When the (001) surface of Cs2PaF7 in C2/c (ending in F over F and Cs) is calculated with r2SCAN, the tensile surface stress averaged over directions is 0.4 N/m.
We ran r²SCAN+rVV10 on Y6AlS3 in P21/m and found that its rms Fermi velocity is 2.17 ×10⁵ m/s and its highest plasma frequency is 2.20 eV.
When the carbon–carbon complex (C_{Al}–C_{Al}) in α-aluminum oxide is calculated with r2SCAN (remark: C_Al–C_Al(-4) may not be converged), the metastable transition level above valence band (-3/-4) is 5.19 eV and the metastable transition level above valence band (-4/-5) is 6.64 eV.
When Y3CrAl3Sn2 in P-62m is calculated with r2SCAN, the net moment is 0.00 μB/atom.
We ran r2SCAN on BaCoAl4Si2 in P4/mmm and found that its resistivity times mean free path along worst axis is 28.1 ×10⁻¹⁶ Ω m².
We ran r²SCAN+rVV10 on CsCe2AgSe4 in Cmcm and found that its field gradient Vzz (Cs) is -2.10 ×10²¹ V/m², its field gradient's asymmetry (Cs) is 0.13, its quadrupole coupling size (Cs) is 0.174 MHz, its highest NQR line (Cs) is 0.037 MHz, its field gradient Vzz (Ag) is -4.02 ×10²¹ V/m² and its field gradient's asymmetry (Ag) is 0.28.
We ran r2SCAN on La3Cd2As6 in C2/m and found that its elastic constant (C46) is 3.0 GPa.
We ran r²SCAN+rVV10 on Sr3AlSb3 in Cmce (T/K = 300) and found that its lattice thermal conductivity (a) is 1.4 W/(m K), its lattice thermal conductivity (b) is 1.5 W/(m K) and its lattice thermal conductivity (c) is 1.8 W/(m K). Experimentally, it has a thermal conductivity of 1.1 W/(m K) (polycrystal, 297 K, less the electrons' part).
When CeThN2 in R-3m is calculated with r2SCAN, the density is 9.73 g/cm³, the energy above competing phases is 0 meV/atom, the cohesive energy is 6.61 eV/atom and the states at Fermi level is 0.54 per eV per atom.
When yttrium bromide in R-3 is calculated with r²SCAN + SOC, the r2SCAN gap with the coupling is 4.14 eV.
When BaZnOTe in P3m1 is calculated with r²SCAN+rVV10, the quadrupole coupling size (Zn) is 22.0 MHz, the highest NQR line (Zn) is 6.59 MHz, the field gradient Vzz (O) is 6.50 ×10²¹ V/m², the field gradient's asymmetry (O) is 0.00, the quadrupole coupling size (O) is 4.03 MHz and the highest NQR line (O) is 1.21 MHz.
When TaMo7 in P4/mmm is calculated with EAM (force field), the lowest optical phonon at the zone centre (negative if imaginary) is 131.3 cm⁻¹.
We ran r²SCAN+rVV10 on P63/mmc InGaO3(11-20) on I4/mmm Ba3In2O6(001) and found that its work of separation is 2.02 J/m², its shortest distance across is 2.02 Å and its interface dipole is 2.37 eV.
We ran r²SCAN+rVV10 on La3ScSb5 in P63/mcm and found that its reflectance (450 nm) is 49 %, its reflectance (550 nm) is 48 %, its reflectance (633 nm) is 48 % and its reflectance (650 nm) is 49 %.
When Tl2MgBrCl3 in Immm is calculated with r²SCAN+rVV10 shifted to the HSE06 gap, the refractive index at 589 nm (along a) is 2.00, the refractive index at 589 nm (along b) is 1.97 and the refractive index at 589 nm (along c) is 2.03.
When InWO4 in Cmmm (at 600 K) is calculated with r²SCAN+U, the median speed (heat carriers along the best direction) is 3.0 km/s and the median lifetime (heat carriers along the best direction) is 5.4 ps.
We ran PBEsol on Sr3BeN2O in P4/mmm and found that its mean electron mass is 0.29 m_e.
We ran GW (G0W0 from r²SCAN) on Bi2O2(SO4) in C2/c and found that its calculated band gap is 4.58 eV.
When Zn2GeF8 in C2/m is calculated with r2SCAN, the rms displacement along one axis at 298 K (Zn) is 0.095 Å, the rms displacement along one axis at 298 K (Ge) is 0.081 Å and the rms displacement along one axis at 298 K (F) is 0.111 Å.
When Mo3As7 in Im-3m is calculated with r2SCAN, the electrons per atom (filled shells, Mo 4d) is 5.4, the band centre from the Fermi level (filled shells, Mo 4d) is -2.25 eV, the electrons per atom (filled shells, As 4s) is 1.6, the band centre from the Fermi level (filled shells, As 4s) is -10.65 eV, the electrons per atom (filled shells, As 4p) is 3.3 and the band centre from the Fermi level (filled shells, As 4p) is -3.02 eV.
When Hf2V3Co in R-3m (under uniaxial strain of -1% in the [11-20] direction) is calculated with PBEsol (remark: without LO-TO splitting), the top optical phonon is 332 cm-1.
We ran r2SCAN on La2TiS5 in Pnma and found that its rms displacement at 298 K (S, a) is 0.090 Å, its rms displacement at 298 K (S, b) is 0.083 Å and its rms displacement at 298 K (S, c) is 0.087 Å.
We ran r²SCAN+rVV10 on (NH4)2Mg3(SO4)3(OH)2·2H2O in Cmc21 and found that its mean Bader basin volume (N) is 14.2 Å³, its mean Bader basin volume (H) is 2.3 Å³, its mean Bader basin volume (Mg) is 4.7 Å³, its mean Bader basin volume (S) is 3.3 Å³ and its mean Bader basin volume (O) is 15.2 Å³.
When cobaltic oxide in R-3c is calculated with r²SCAN+U, the density is 6.49 g/cm³ and the energy above competing phases is 44 meV/atom. In the lab, Co2O3 (hexagonal) shows a density of 5.18 g/cm³.